crystal; symmetry; system; experimental value; method; remark; result
Sc4Rh7Ge6; Im-3m, cubic; -; -; r²SCAN; -; formation energy per atom -1.0 eV per atom
RbBa2NbO5; I4/mcm; -; -; r²SCAN; -; "density ρ 5.16 g/cm3; cohesive energy (E_coh) 5.61 eV per atom"
NbMo2; I4/mmm; -; -; PET-MAD-S 1.6 (machine-learned potential); -; average volume per atom 16 Å3/atom
CaGaGeH; P3m1, trigonal; -; -; PET-OMAD-S (machine-learned potential); -; "elastic stiffness constant C44 33.53 GPa; Poisson's ratio from the Hill-averaged bulk and shear moduli 0.243; polycrystalline longitudinal sound velocity 4.680 km s⁻¹; speed of sound (shear waves, polycrystal) 2.726 km s⁻¹; θ_D from the mean sound velocity 350.7 K"
Mg5Ag; R32, rhombohedral; -; -; r²SCAN; -; formation energy per atom -0.1 eV per atom
RbPtAs; P213, cubic; -; -; r²SCAN; -; "density ρ 7.54 g/cm3; formation energy with respect to competing phases 21 meV/atom; cohesive energy (E_coh) 3.71 eV per atom; DOS at E_F 0.21 per eV per atom"
SrPbTiSnO6; R3m, rhombohedral; -1.5% axial strain in the [0001] direction; -; GGA-PBE; -; electron effective mass m* 0.76 m₀
Na5MgSnSb; P-6m2, hexagonal; -; -; G0W0 with spin-orbit coupling; -; theoretical band gap 0.7 eV
ordered Hf0.25Ti0.75B2; P6/mmm, hexagonal; -; -; PET-OMAD-S (machine-learned potential); -; bulk modulus B 224 GPa
(1 0 0) RuAl2 surface; I4/mmm, tetragonal; t_film = 9.4 Å; bulk RuAl2 (Fddd): band gap = 0.3 eV (polycrystal, 95% dense, Arrhenius fit of resistivity above 500 K); GGA-PBEsol; -; theoretical band gap 0.0 eV
ordered NiGa0.5Al0.5; Fm-3m, cubic; compare: mixture; -; RPBE; -; electronic band gap from the Hammer–Hansen–Nørskov (RPBE) functional 0.00 eV
LiAgNi2F6; Immm, orthorhombic; -; -; r²SCAN; -; average volume per atom 11 Å3/atom
dipotassium hexafluoromanganate; P-3m1, trigonal; -; -; HSE; -; theoretical minimum direct band gap 5.67 eV
Rb3Lu2Br9; P-3m1, trigonal; -; -; r2SCAN+rVV10; -; magnetic moment 0.0 μB per atom
TlPt3O4; Fm-3m, cubic; -; -; r²SCAN; -; "high-frequency relative permittivity 10.32; lowest optical phonon frequency 30 cm^-1; highest zone-centre vibrational frequency including the LO shift 648 cm^-1"
Zn4Se3O; P-43m, cubic; -; -; HSE06@PBE; -; theoretical band gap 1.3 eV
Ca2TiSnO6; Fm-3m; on the lattice of Sr2TiSnO6; -; GGA-PBEsol; doubtful; electron effective mass m* 2.14 m₀
Pd2AgSn; P-6m2, hexagonal; -; -; GGA-PBEsol; -; ρ_0 × λ (∥ c) 15.85 10⁻¹⁶ Ω m²
Cs3V2Br9; P63/mmc; u: 7.3, double counting: following, kelvin: 600; -; PBEsol+DMFT at 600 K with U = 7.3 eV, paramagnetic; -; "DMFT gap in the paramagnetic phase 0.5 eV; max. long-lived local moment m_z (DMFT, PM phase) 2.1 μ_B; largest single-axis instantaneous local moment from dynamical mean-field theory 2.31 μ_B"
AuI2Br; I4/mcm, tetragonal; -; -; r2SCAN+rVV10; -; formation energy per atom -0.1 eV per atom
MnFeSn4; P4/nbm, tetragonal; -; -; r²SCAN; -; bulk modulus B 66 GPa
Ba8HfSn7O24; P4/mmm, tetragonal; -; -; r²SCAN; -; electron effective mass m* 0.24 m₀
rock-salt caesium hydride; Fm-3m, cubic; -; volume = 32.40 Å³/atom (diffraction); GGA-PBE; -; average volume per atom 33 Å3/atom
BaTh2Se4S2; Immm, orthorhombic; -; -; r2SCAN+rVV10; -; "density ρ 6.59 g/cm3; formation energy with respect to competing phases 86 meV/atom; cohesive energy (E_coh) 5.51 eV per atom; DOS at E_F 0.15 per eV per atom"